First-principles data

Boltzmann equation in r²SCAN+rVV10 run on 2H-SnS2 (P-3m1) finished: ratio of coherence conductivity κc to total lattice thermal conductivity κL at room temperature (BTE with the r2SCAN functional) = 0.75 %, ratio of largest to smallest principal lattice thermal conductivity at room temperature from the phonon Boltzmann equation at the r²SCAN level = 6.95, r2SCAN BTE phonon thermal conductivity κph in the direction of poorest heat conduction at room temperature = 2.32 W m-1 K-1, average phonon linewidth-to-frequency ratio at room temperature from the Boltzmann transport equation with r2SCAN = 1.90 %, average lattice thermal conductivity at room temperature from the Boltzmann transport equation with r2SCAN = 11.54 W m-1 K-1; vs measured: SnS2 (P-3m1): thermal conductivity 3.45 W/(m K) (nanostructure, 16 nm, in the basal plane, 295 K, microfabricated thermoelectric measurement platform)
HSE06 hybrid DFT run on CuPS₃ (P4₂/mnm), at 2 GPa finished: calculated minimum direct band gap = 2.441 eV; vs measured: CuPS3 (P42/mnm) at ambient pressure: band gap 2.2 eV (298 K, UV-vis diffuse reflectance)
v2-sregTM run on CrMoO₃ (R3̄c) finished: magnetic moment = 0.68 μB per atom
r²SCAN+U and HSE06 run on Rb3Co(NO3)Cl4 (Pnma) finished: electronic dielectric constant = 2.39, lattice contribution to the static dielectric constant = 2.92, optical index n = 1.54, linear birefringence = 0.042, below-gap reflectance = 0.046, optical polarizability = 22.4 Å³ per formula unit
r2SCAN meta-GGA run on BaPtZn₂ (Cmcm) (remark: metallic, and in good metals electrons carry most of the heat) finished: ratio of bulk to shear moduli (K/G) = 2.44, longitudinal speed of sound = 3.19 km s⁻¹, sound velocity vT (shear mode) = 1.64 km s⁻¹, average sound speed v_avg = 1.84 km s⁻¹, characteristic Debye temperature Θ = 192 K, κ_min = 0.44 W m-1 K-1
r2SCAN meta-GGA run on NdNi2As2 (I4/mmm), (101) surface, ending in As over Ni finished: direction-averaged surface stress (tensile positive) = 1.7 N/m
r2SCAN meta-GGA run on Zr₃CuAu₂Ga₃Sn₃ (P1̄), -2% biaxial strain in the (010) plane finished: lowest zone-center optical phonon frequency (negative if imaginary) = 37.39 cm⁻¹
r²SCAN+rVV10 run on I4/mmm Bi2O2Te(101) on Fd-3m Si(111) finished: closest atomic contact across the interface = 1.67 Å